According to HSEsol, NaBa4Sb3O12 in Im-3m has an average volume per atom of 14 Å³ per atom. Measurements on NaBa4Sb3O12 (Im-3m) find a volume of 14.18 Å³/atom (298 K, diffraction).

According to r2SCAN, CdRhF6 in R-3 has a formation energy from the elements of -2.0 eV atom⁻¹.

According to MACE-MPA-0 (machine-learned potential), ZrNi2Sn in P6_3/mmc has a lowest ω_opt(Γ) (< 0 if imaginary) of 94.25 1/cm.

At the r2SCAN level, BaMgAu2Al2 in P-3m1 shows a modulus of the magnesium nuclear quadrupole coupling e²Qq/h of 3.79 MHz, a Mg NQR frequency ν_NQR (highest line) of 1.14 MHz, an electric field gradient Vzz at Al of 1.77 ×10²¹ V/m², an asymmetry parameter η of the Al EFG tensor of 0.00, a modulus of the aluminum nuclear quadrupole coupling e²Qq/h of 6.27 MHz and an Al NQR frequency ν_NQR (highest line) of 1.88 MHz.

According to r2SCAN, Sr2Zn3Al4Sn in P-4m2 has an interband contribution to ε2 at 3 eV of 20 and an interband contribution to ε2 at 5 eV of 5.4.

According to r²SCAN+rVV10, Ag6BiCl12 in R-3 has an average volume per atom of 27 Å³ per atom.

According to r²SCAN+rVV10, Rb3NpSe4 in P2/c has an energy above the convex hull of 57 meV per atom, an atomisation energy per atom of 3.70 eV atom⁻¹, a D_calc of 4.86 g/cm³ and a SOC-corrected formation energy of -1.433 eV atom⁻¹.

According to r2SCAN, RbK2LaF6 in R3 has an electron density-of-states effective mass of 0.63 mₑ, an effective conduction band density of states (300 K) of 1.2e+19 per cm³, a ΔE to next CB of 0.67 eV, a mh* of 20 mₑ, a hole DOS mass mdh of 31 mₑ and a VB effective density of states at 300 K of 4.4e+21 per cm³.

At the r2SCAN level, Ti2ZnIn in I4/mmm shows an electric field gradient Vzz at Ti of 0.69 ×10²¹ V/m², an asymmetry parameter η of the Ti EFG tensor of 0.00, a modulus of the titanium nuclear quadrupole coupling e²Qq/h of 4.15 MHz, a Ti NQR frequency ν_NQR (highest line) of 0.889 MHz, an electric field gradient Vzz at Zn of -5.90 ×10²¹ V/m² and an asymmetry parameter η of the Zn EFG tensor of 0.00.

At the r2SCAN level, amorphous 80.2SiO2·15.6B2O3·4.2Al2O3 (remark: a learned potential made the glass) shows a zero-frequency dielectric constant of 3.964.

At the HISS level, AlNi in R-3m shows an average volume per atom of 12 Å³ per atom. Measurements on AlNi (Pm-3m) find a volume of 11.96 Å³/atom (diffraction).

At the r2SCAN level, Er4Os7Ge6 in Im-3m shows an elastic tensor component C11 of 319 GPa, an elastic tensor component C12 of 123 GPa and an elastic tensor component C44 of 95.5 GPa.

According to r²SCAN+rVV10, the (101) surface plane of barium triselenide in P-42_1m (Se-terminated, with Ba, Se and Se beneath) has a calculated Eg,surf of 1.21 eV.

At the r²SCAN+rVV10 level, a neutral native barium interstitial in K2BaThS4 in P2/m (32-atom supercell, referenced to the pure elements) shows a ΔEf of 0.8 eV.

At the r²SCAN shifted to the HSE06 gap level, K2Os3WO12 in Cm shows a calculated excess of the optical onset over the energy gap of 0.15 eV, a lowest photon energy with direct absorption coefficient α_dir ≥ 10 μm⁻¹ of 0.83 eV, a direct absorption coefficient at 589 nm of 37 per μm and a η_max of an ideal 0.5 μm thick solar cell (direct transitions only) of 19.6 %.

At the r²SCAN+rVV10 and r²SCAN level, ilmenite-type TlSbO3 in R-3 shows a band center of the strongest IR absorption of 496 1/cm, an infrared intensity IIR of the strongest IR-active phonon of 1069 km/mol, a combined IR intensity of all vibrational modes of 3259 km/mol and a highest polar LO phonon frequency of 663 1/cm.

At the HSE06+SOC level, BaPtGe in P213 shows an intrinsic thermopower at 300 K with a scattering rate proportional to the density of states of -5 uV/K, an intrinsic thermopower at 600 K with a scattering rate proportional to the density of states of -11 uV/K and an intrinsic thermopower at 900 K with a scattering rate proportional to the density of states of -16 uV/K.

According to r2SCAN, recoil-free γ-ray resonance absorption by gadolinium-155 in GdOs2CP in Cmcm has a δ(Gd) relative to the SmPd3 source of 0.63 mm/s, a quadrupolar coupling constant at the Gd nucleus of 3.06 mm/s, an electric field gradient Vzz at Gd of 6.95 ×10²¹ V/m² and an asymmetry parameter η of the Gd EFG tensor of 0.01.

At the r2SCAN level, antiferroelectric NaCN in Pmmn shows a valence-band separation Ev1 − Ev2 of 0.34 eV.

At the r²SCAN+SOC level, mobile holes (h⁺) in CaAu2F12 in C2 (remark: The holes are so heavy that they may hop rather than move in bands, which the calculation assumes) shows a thermoelectric power at 900 K and a carrier density of 1e+18 cm⁻³ of 866 uV/K, a thermoelectric power at 900 K and a carrier density of 1e+19 cm⁻³ of 668 uV/K, a thermoelectric power at 900 K and a carrier density of 1e+20 cm⁻³ of 470 uV/K and a thermoelectric power at 900 K and a carrier density of 1e+21 cm⁻³ of 268 uV/K.

According to LDA, CaPbTi2O6 in Pmm2 (remark: doubtful: it includes the strain energy of another functional's geometry) has a formation energy from the elements of -3.1 eV atom⁻¹.

At the HSE06 level, the (010) surface of K2HOCl in P21/m (8.3 Å film) shows a surface energy of 0.3 J/m^2.

According to GW (G0W0@PBEsol), Sc3TaO7 in C222_1 has a calculated band gap Eg of 5.2 eV.

At the r²SCAN+U shifted to the HSE06 gap level, K2MoCl4F2 in P-1 shows a calculated excess of the optical onset over the energy gap of 0.03 eV, a lowest photon energy with direct absorption coefficient α_dir ≥ 10 μm⁻¹ of 4.02 eV, a direct absorption coefficient at 589 nm of 1.6 per μm and a η_max of an ideal 0.5 μm thick solar cell (direct transitions only) of 11.8 %.

At the r2SCAN level, SrPd2GaAl in I-4m2 shows an a of 4.254 Å, a c of 11.16 Å, a D_calc of 6.533 g/cm³ and a mean nearest-neighbour distance of 2.692 Å.

According to r²SCAN+rVV10, C10H14N8O2 in P-1 has a shortest H–O bond length of 0.98 Å, a shortest H–N bond length of 1.01 Å, a shortest C–H bond length of 1.08 Å and a shortest C–N bond length of 1.31 Å.

According to r2SCAN, Zr2Cu2Ga in P4/mbm has an elastic tensor component C11 of 197 GPa, an elastic tensor component C12 of 72.1 GPa, an elastic tensor component C13 of 119 GPa, an elastic tensor component C33 of 160 GPa, an elastic tensor component C44 of 75.4 GPa and an elastic tensor component C66 of 46.8 GPa.

According to r²SCAN+U, iron(III) tantalate in I4_1md has a magnetization M of 0.0 Bohr magnetons per atom.

At the r2SCAN level, TiPd3Al2 in P4/mmm shows a bulk modulus B of 166 GPa.

At the r2SCAN level, Ta3V3Sb2 in R32 shows a reflectance (λ = 450 nm) of 55 %, a reflectance (λ = 550 nm) of 57 %, a reflectance (λ = 633 nm) of 60 % and a reflectance (λ = 650 nm) of 60 %.

According to r2SCAN, BaCa2Ag in Cmcm has a formation energy from the elements of -0.1 eV atom⁻¹.

At the r2SCAN level, LuNi4Ag in F-43m shows a bulk modulus B of 159 GPa.